DFT-r2SCAN gives triclinic Mo₃Rh₂Pt₂ (space group P1̄) an energy above hull (E_hull) of 90 meV atom⁻¹, a cohesive energy of the solid of 5.81 eV per atom, an electronic DOS g(E_F) of 0.78 per eV per atom, a γ_band of 12.88 mJ/(mol K²), a crystallographic density D_x of 14.12 g/cm3 and a ΔE_f with SOC of -0.215 eV per atom.
In the lab, PdBi2 (C2/m) shows a Sommerfeld coefficient of 3.6 mJ/(mol K²) (from the heat capacity, on a single crystal) and a density of 11.5 g/cm³ (froodite, synthetic, measured). DFT-r2SCAN predicts that α-PdBi2 (space group C2/m) has an energy above hull (E_hull) of 18 meV atom⁻¹, a cohesive energy of the solid of 3.08 eV per atom, an electronic DOS g(E_F) of 0.36 per eV per atom, a γ_band of 2.58 mJ/(mol K²), a crystallographic density D_x of 11.31 g/cm3 and a ΔE_f with SOC of -0.156 eV per atom.
r²SCAN+U predicts that monoclinic Mg₂CoNb₂O₈ (space group C2/c) has a 50 K vibrational entropy of 9 J/(mol K), a 100 K vibrational entropy of 44 J/(mol K), a 200 K vibrational entropy of 138 J/(mol K), a 298 K vibrational entropy of 224 J/(mol K), a 600 K vibrational entropy of 415 J/(mol K) and a 1000 K vibrational entropy of 572 J/(mol K).
DFT-r2SCAN gives rhombohedral CaSc₂MgZn₄ (space group R3̄m) an energy above hull (E_hull) of 85 meV atom⁻¹, a cohesive energy of the solid of 2.47 eV per atom, an electronic DOS g(E_F) of 0.51 per eV per atom, a γ_band of 9.52 mJ/(mol K²) and a crystallographic density D_x of 4.46 g/cm3.
DFT-r2SCAN gives rhombohedral Ca₂BiSnO₆ (space group R3) an energy above hull (E_hull) of 72 meV atom⁻¹, a cohesive energy of the solid of 4.86 eV per atom, an electronic DOS g(E_F) of 0.25 per eV per atom, a γ_band of 5.9 mJ/(mol K²), a crystallographic density D_x of 6.03 g/cm3 and a ΔE_f with SOC of -2.135 eV per atom.
r²SCAN+rVV10 predicts that Sr2CaMgSe4 (space group P2/m) has a 50 K vibrational entropy of 32.8 J/(mol K), a 100 K vibrational entropy of 108.8 J/(mol K), a 200 K vibrational entropy of 224.8 J/(mol K), a 298 K vibrational entropy of 300.0 J/(mol K), a 600 K vibrational entropy of 436.0 J/(mol K) and a 1000 K vibrational entropy of 537.6 J/(mol K).
r²SCAN+U+rVV10 predicts that rhombohedral CsHgCo₂Br₈ (space group R3̄) has an energy above hull (E_hull) of 95 meV atom⁻¹, an electronic DOS g(E_F) of 0.89 per eV per atom, a γ_band of 25.2 mJ/(mol K²), a crystallographic density D_x of 4.93 g/cm3 and a ΔE_f with SOC of -0.744 eV per atom.
r²SCAN+rVV10 gives tetragonal MgGaAlTe₄ (space group I4̄) an isochoric heat capacity C_V at T = 50 K of 70.7 J/(mol K), an isochoric heat capacity C_V at T = 100 K of 116.9 J/(mol K), an isochoric heat capacity C_V at T = 200 K of 154.0 J/(mol K), an isochoric heat capacity C_V at T = 298 K of 164.5 J/(mol K), an isochoric heat capacity C_V at T = 600 K of 172.2 J/(mol K) and an isochoric heat capacity C_V at T = 1000 K of 173.6 J/(mol K).